Calculated properties

[DFT (r2SCAN)] β-tungsten oxide (W10O29), (001) surface plane, terminated by O over O, WO, O, O, W, O and O: surface relaxation Δz of the outer O atoms (relative to the slab center, outward positive) = -0.03 Å
[r2SCAN + SOC] K2NaIrF6 (I4/m): depth of the split-off band below the valence-band maximum = 0.75 eV, valence-band spin splitting = 0.00 meV, coefficient α of the SOC-induced valence-band spin splitting = 0.00 eV Å, conduction band spin-splitting energy = 0.00 meV, coefficient α of the linear-in-k spin splitting in the conduction band = 0.00 eV Å
[vdW-DF3-opt2] diamond (carbon): elastic modulus C33 = 1059 GPa, elastic modulus C44 = 565 GPa, elastic modulus C66 = 565 GPa [observed: C44 576 GPa (diamond, 300 K)]
[DFT (r2SCAN)] α-quartz silica (P3_221, trigonal), complex of a C dopant on a Si site and the F interstitial (remark: C_Si–F_i(+1) can rearrange into a lower defect; C_Si–F_i can rearrange into a lower defect; F_i(+1) can rearrange into a lower defect; F_i can rearrange into a lower defect): E_bind for C_Si^0 + F_i^+ ⇌ (C_Si-F_i)^+ (positive means attraction) = 1.90 eV
[r2SCAN+U] Cr3(PO4)2 (chromium(II) phosphate) (P2_1/c, monoclinic), T = 600 K: frequency below which phonons contribute 50% of κ_L in 100 nm grains = 79 cm^-1, frequency below which phonons contribute 90% of κ_L in 100 nm grains = 233 cm^-1
[DFT (r2SCAN)] YAgIn2 (I4/mmm, tetragonal): unscreened plasma energy of the conduction electrons = 4.66 eV, smallest eigenvalue of the unscreened plasma frequency tensor = 3.60 eV, ħω of the lowest plasmon = 11.87 eV, −ε_1/ε_2 at 633 nm = 0.29, solar absorptance of an opaque sample = 34 %, T_vis of a 10 nm film = 21 %
[DFT (r2SCAN)] Zn4V2O9 (P21), neutral Zn vacancy, site 2a at 0.28 0.7 0.39, Zn-rich: ΔM_tot = 0.0 μB
[DFT (r2SCAN)] MnZn13 (C2/m, monoclinic): DOS(E_F) = 0.23 per eV per atom
[DFT (LDA)] ordered Zr0.5Ti0.5Si0.5Ge0.5 (Pmmm, orthorhombic): electronic density of states near the Fermi level (within about 0.2 eV) = 0.554 states/eV per atom, ⟨v_F⟩ = 3.588 10⁵ m/s
[DFT (r2SCAN)] Ca2PtIn (P4/mmm): electric field gradient V_zz at Ca = 0.40 ×10²¹ V/m², electric field gradient asymmetry η at the calcium nucleus = 0.00, magnitude of C_Q(Ca) = 0.391 MHz, highest-frequency Ca NQR line = 0.084 MHz, electric field gradient V_zz at In = -4.67 ×10²¹ V/m², electric field gradient asymmetry η at the indium nucleus = 0.00
[DFT (r2SCAN)] PuHfF6 (Fm-3m, cubic): nearest-neighbour bond length d(Hf–F) = 2.01 Å, nearest-neighbour bond length d(Pu–F) = 2.45 Å
[DFT (r2SCAN)] Na2Ba4C12H7 (P-3m1, trigonal): magnetic moment per atom = 0.00 Bohr magnetons per atom
[hybrid DFT (HSE06)] FeBr2 (iron(II) bromide) (Ibam, orthorhombic): theoretical smallest valence-to-conduction band separation at the same k-point = 3.63 eV
[HSE06 + SOC] BaTiTeO6 (P312, trigonal), valence-band holes: thermopower S with 1e+18 carriers/cm³ at 900 K = 831 μV K⁻¹, thermopower S with 1e+19 carriers/cm³ at 900 K = 632 μV K⁻¹, thermopower S with 1e+20 carriers/cm³ at 900 K = 434 μV K⁻¹, thermopower S with 1e+21 carriers/cm³ at 900 K = 238 μV K⁻¹
[DFT (r2SCAN)] Mg3PuZr2N6 (C2/m, monoclinic): effective mass of electrons along the crystallographic b axis = 1.8 m_0, electron mass in a direction 6° away from the perpendicular to the b–c plane = 2.1 m_0, electron m* at 6° relative to the c axis = 4.2 m_0
[r2SCAN+rVV10 and r2SCAN] Sr2CaSb2 (P-3m1, trigonal): electron Fröhlich parameter α_e = 0.929, binding energy of the electron polaron = 19 meV, electron polaron effective mass = 0.48 m_0, valence-band Fröhlich constant = 0.972, h⁺ polaron binding energy = 20 meV, hole-polaron mass m_pol = 0.42 m_0
[PET-MAD-S 1.6 (machine-learned potential)] ordered MgS0.5Te0.5 (R3m, rhombohedral), biaxial ε_∥ = +1.5%, (0001) plane: V/N = 28.3 Å^3/atom
[DFT (r2SCAN)] niningerite (magnesium sulfide), T = 600 K: median mean free path Λ of thermal energy carriers = 7.5 nm, median phonon group velocity (heat-carrying modes) = 4.1 km/s, median lifetime of the phonons responsible for heat conduction = 2.0 ps
[DFT (r2SCAN)] Li6NBr3 (P2_1/c, monoclinic): hole effective mass at 14 degrees from the crystallographic a direction = 9.9 m_0, m_h at 14° to the (001) plane normal = 15 m_0, hole mass along the b-axis = 22 m_0
[TASK] PbTiAs2O8 (C2/m): median optical transition energy = 8.441 eV
[vdW-DF2] L10 NiFe (P4/mmm, tetragonal): minimum optical phonon frequency ω_min at the Γ point (imaginary modes negative) = 174.4 cm^-1
[DFT (r2SCAN)] ThOSe (P4/nmm): K_0 = 125 GPa
[r2SCAN+rVV10 shifted to the HSE06 gap] C2H10N2O12S4Zn3 (C2/c): 589 nm index of refraction with vibration direction approximately normal to (100) = 1.68, n (λ = 589 nm, E at 10° to c) = 1.71, index of refraction along b at a wavelength of 589 nm = 1.71
[DFT (r2SCAN)] VWRu (P4/nmm): Im ε_inter at ħω = 0.5 eV = 53, Im ε_inter at ħω = 0.75 eV = 70, Im ε_inter at ħω = 1 eV = 73, Im ε_inter at ħω = 1.25 eV = 60, Im ε_inter at ħω = 1.5 eV = 57, Im ε_inter at ħω = 2 eV = 37
[DFT (r2SCAN)] ordered Sc0.125Al0.875N (Cm, monoclinic): pressure coefficient of the band gap dE_g/dP = 38.4 meV/GPa, theoretical derivative of the band gap with respect to ln V = -7.60 eV, bulk modulus (K) = 198 GPa
[r2SCAN+U] Sr2CrZrO6 (I4/m): magnitude of C_Q(Cr) = 30.7 MHz, highest-frequency Cr NQR line = 15.3 MHz, electric field gradient V_zz at Zr = -2.08 ×10²¹ V/m², electric field gradient asymmetry η at the zirconium nucleus = 0.00, magnitude of C_Q(Zr) = 8.87 MHz, highest-frequency Zr NQR line = 2.66 MHz
[HSE06 + SOC] HfSiTe (hafnium silicon telluride) (P4/nmm, tetragonal), valence-band holes: thermopower S with 1e+20 carriers/cm³ at 300 K = -2 μV K⁻¹, thermopower S with 1e+21 carriers/cm³ at 300 K = -7 μV K⁻¹
[DFT (r2SCAN)] BaMg2Ti2O7 (Imm2, orthorhombic): hole effective mass along the c axis = 1.1 m_0, a-axis hole effective mass = 1.4 m_0
[DFT (r2SCAN)] wolframite indium tantalate, +1% [010] uniaxial strain, lateral dimensions fixed: theoretical minimum direct band gap = 4.411 eV
[DFT (r2SCAN)] La3AgSiS7 (P6_3, hexagonal): theoretical smallest valence-to-conduction band separation at the same k-point = 2.38 eV
[hybrid DFT (HSE06)] brucite-type nickel hydroxide: magnitude of the largest Ni magnetic moment within atomic spheres = 1.73 μB [observed: ordered moment 2 μB (beta, brucite type, powder, for Ni, neutron diffraction)]
[DFT (r2SCAN)] AlTiW2O8 (P-1, triclinic): magnetic ordering temperature in the mean-field approximation = 726 K, Weiss constant θ = -729 K, magnon energy bandwidth = 253 meV, maximum spin-wave velocity = 63 km/s, velocity of the slowest spin waves = 13 km/s